Calculated properties

## YUO4 in R-3m, #166
r2SCAN+U results
electrons per atom (filled shells, O 2p): 4.7
band centre from the valence band top (filled shells, O 2p): -3.59 eV

## Pd5Zn in C2/m, #12
MACE-MPA-0 (machine-learned potential) results
volume: 15 Å³ per atom

## a-Hf0.82Sc0.18O1.296N0.409
r2SCAN+rVV10 results
remark: a learned potential made the glass
electronic dielectric constant: 5.16
static dielectric constant: 23.6

## Ba2Y(BO3)2Cl in P2_1/m, #11
DFT-r2SCAN results
rms displacement at 298 K (Ba, a): 0.095 Å
rms displacement at 298 K (Ba, b): 0.099 Å
rms displacement at 298 K (Ba, c): 0.101 Å
rms displacement at 298 K (Y, a): 0.069 Å
rms displacement at 298 K (Y, b): 0.067 Å
rms displacement at 298 K (Y, c): 0.082 Å

## Nd2Co(SO4)2(TeO3)2 in P-1, #2
r2SCAN+U results
field gradient Vzz (S): 2.17 ×10²¹ V/m²
field gradient's asymmetry (S): 0.56
quadrupole coupling size (S): 3.64 MHz
highest NQR line (S): 1.92 MHz

## KMnThS3 in Cmcm, #63
DFT-HSE06 results
calculated gap of one spin: 2.97 eV

## AgGaP2Se6 in P-31c, #163
rev-vdW-DF2 results
volume: 24 Å³ per atom
measured: volume = 23.44 Å³/atom (diffraction)

## monoclinic LaNbO4, +1% (010) biaxial strain
DFT-PBEsol results
energy relative to the unstrained cell: 2.212 meV/atom
mean in-plane stress, positive in tension: 2.579 GPa

## Ca2Ni3Cu in R-3m
DFT-r2SCAN results
colour CIELAB (L*): 80
colour CIELAB (a*): 2
colour CIELAB (b*): 6
colour CIELAB (C*): 7

## Sn4PbGeSi2 in Cm, #8, +3% (001) biaxial strain
BEEF-vdW results
volume: 33 Å³ per atom

## Li2CdGeS4 in Pmn2_1, #31
vdW-DF3-opt2 results
volume: 21 Å³ per atom
measured: volume = 21.10 Å³/atom (296 K, diffraction)

## La2OsRhSi4 in Amm2, -2% uniaxial strain along [100]
DFT-r2SCAN results
density of states within about 0.2 eV of the Fermi level: 0.391 states/eV per atom
energy relative to the unstrained cell: 4.570 meV/atom
uniaxial stress, positive in tension: -3.625 GPa

## SrHOCl in P6_3mc, #186
SCAN+rVV10 results
calculated smallest direct gap: 5.638 eV

## KLiUBr6 in P-31c, #163
r2SCAN+U results
effective density of valence states at 300 K: 1.1e+21 per cm³
distance to the next valence band of its spin: 0.00 eV
distance to the valence top of the other spin: 0.84 eV

## Sc2FeRuRh4B2 in P4/mbm, #127
DFT-r2SCAN results
mean Bader charge (Sc): 1.63 e
mean Bader charge (Fe): 0.58 e
mean Bader charge (Ru): -0.47 e
mean Bader charge (Rh): -0.75 e
mean Bader charge (B): -0.19 e

## InGa3Al3As7 in R3m, -0.75% biaxial strain in the (0001) plane
DFT-r2SCAN results
volume: 23 Å³ per atom

## Fm-3m Pt(110) on a Pm-3m CoGa(111) substrate, fit 3
r2SCAN+rVV10 results
work of separation: 4.52 J/m²
shortest distance across: 2.38 Å
contact potential: 0.888 eV

## La2MgSnTe6 in P4mm
r2SCAN+rVV10 results
magnetic moment: 0.0 μB per atom

## YCuOSe in P4/nmm, #129
DFT-r2SCAN results
lowest optical phonon at the zone centre (negative if imaginary): 57.42 cm⁻¹
mean electronic relative permittivity: 6.998
long-wavelength refractive index (mean over directions): 2.646

## AgAl3As2Se2 in P-4m2, #115, Si dopant on an Al site (Si_Al), 1d (0, 0, 0.5), growth limit minimizing the defect's ΔH_f
r2SCAN with HSE06 band edges results
remark: further charges may be stable
formation energy with Fermi level in mid gap: 0.49 eV

## SrGe3Te4 in Pm
DFT-HSE06 results
calculated smallest direct gap: 0.913 eV
median energy of the optical transitions: 2.827 eV

## Sc4AsTe3 in Cmmm
DFT (LDA) results
volume: 23 Å³ per atom

## AgSc6S4 in Cmcm, #63
DFT-r2SCAN results
reflectance (450 nm): 36 %
reflectance (550 nm): 47 %
reflectance (633 nm): 56 %
reflectance (650 nm): 56 %

## Y2AlGe6 in C2/m
DFT-r2SCAN results
states at the Fermi level per eV per atom of its element (Y 4d): 0.40
states at the Fermi level per eV per atom of its element (Al 3p): 0.065
states at the Fermi level per eV per atom of its element (Ge 4s): 0.046
states at the Fermi level per eV per atom of its element (Ge 4p): 0.17